Computed values

r²SCAN, of the electrons alone, at long wavelengths gives tetragonal Ca4SbAsO in I4mm, tetragonal a n of 2.690 and an optical anisotropy Δn of 0.076.
PET-OMAD-S (machine-learned potential) gives rhombohedral Sc2InAlN4 in R-3m, rhombohedral a lowest zone-centre optic mode frequency (negative when imaginary) of 117.5 cm^-1, an average lattice thermal conductivity at room temperature of 8.648 W m-1 K-1, a κL perpendicular to c at room temperature of 10.25 W m-1 K-1, a lattice thermal conductivity κL along c at room temperature of 5.436 W m-1 K-1 and an average lattice thermal conductivity of the isotopically pure crystal at room temperature of 8.653 W m-1 K-1.
PET-MAD-S 1.6 (machine-learned potential) predicts that ScAuSi in P-6m2 (-0.5% biaxial strain in the (0001) plane) has a strain-induced change in total energy of 0.660 meV atom⁻¹ and an average in-plane stress (tensile positive) of -1.238 GPa.
DFT (LDA) predicts that cubic Al3Pt in Pm-3n, cubic has an atomic volume of 14.7 Å^3/atom.
r²SCAN+U+rVV10 predicts that monoclinic LiFe2OCl5 in Cm, monoclinic has a ρ of 2.97 g/cm3.
vdW-DF-cx, at 0 K, by one route gives Tm2GeI2 in R-3m a spontaneous electric polarisation (Ps) of 0.0 μC cm⁻².
DFT-PBE predicts that tetragonal HfTi3Ge in I4/mmm, tetragonal has a magnetic moment of 0.00 Bohr magnetons per atom.
DFT (r2SCAN) gives rhombohedral NaMn2O4 in R-3m, rhombohedral a ρ of 4.27 g/cm3, a crystal binding energy relative to isolated atoms of 4.70 eV per atom and a DOS at EF of 0.066 per eV per atom.
PET-OMAD-S (machine-learned potential) predicts that cubic Laves phase NaPt2 has a polycrystalline longitudinal elastic wave velocity vl of 4.247 km/s, a transverse wave speed cT in a polycrystalline solid of 2.379 km/s and a θD from elastic constants of 304.1 K.
HSE06+D3 gives orthorhombic SnSe in Pnma, orthorhombic a calculated VBM–CBM gap of 0.75 eV. As measured, it has a band gap of 0.89 eV (orthorhombic (GeS-type, Pnma), single crystal, 300 K, optical absorption).
DFT (r2SCAN) gives triclinic Ta2Ru3RhB4 in P1, triclinic a spin polarization P of the electric current (P < 0 for minority spin) of -37 %, an ωp,min over all directions of 1.28 eV, a highest Drude plasma frequency along any direction of 1.94 eV, a resistivity–mean free path product of 28.2 10⁻¹⁶ Ω m², a ρ × λ (best axis) of 20.0 10⁻¹⁶ Ω m² and a resistivity–mean free path product along the least favorable axis of 43.9 10⁻¹⁶ Ω m².
DFT (LDA) gives tetragonal PdHg2 in P4/mmm, tetragonal (remark: without LO-TO splitting) a maximum zone-center phonon frequency (no LO-TO splitting) of 192 cm^-1.